DFT results

Q: What does r2SCAN give for ZrCoSn in P-62m (no spin)?
A: The volume per atom is 17.4 Å3/atom.
As measured, ZrCoSn (P-62m) has a volume of 17.48 Å³/atom (diffraction).

Task: estimate the r2SCAN result for cubic GaCuPdSc in F4̄3m, no. 216.
Answer: volume per atom 15.3 Å3/atom